Computed values

| crystal | symmetry | system | functional | V/N [Å³/atom] | observed |
|---|---|---|---|---|---|
| tetragonal Al2TeS2 | I41md, #109 | - | r2SCAN+rVV10 | 25.2 | - |
| trigonal KScMo2O8 (potassium scandium molybdate) | P-3m1, #164 | - | r²SCAN | 17.4 | - |
| YbAuSb | P63mc | - | r²SCAN | 24.1 | volume 23.99 Å³/atom (diffraction) |
| tetragonal LuRhIn5 | P4/mmm, #123 | - | r²SCAN | 22.3 | - |
| Na5LiB6O12 | C2 | - | r²SCAN | 10.5 | - |
| TaWMn4Al4Si8 | Cmmm | - | r²SCAN | 12.7 | - |
| hexagonal CaBi2SnO6 | P-6m2, #187 | - | HSE | 15.6 | - |
| GeSi13 | Cm | at 1.5 GPa | GFN1-xTB (tight binding) | 21.8 | - |
| orthorhombic Ti3Tc | Immm, #71 | - | r²SCAN | 16.1 | - |
| CaTe | Pm-3m | at 0.5 GPa | GGA-PBEsol | 28.6 | CaTe (Fm-3m) at ambient pressure: volume 31.93 Å³/atom (diffraction) |
| orthorhombic Hg2SnSiAs4 | Ama2, #40 | - | PET-OMAD-S (machine-learned potential) | 26.4 | - |
| anatase (titanium dioxide) | - | - | GGA-PBEsol | 11.3 | volume 11.36 Å³/atom (diffraction) |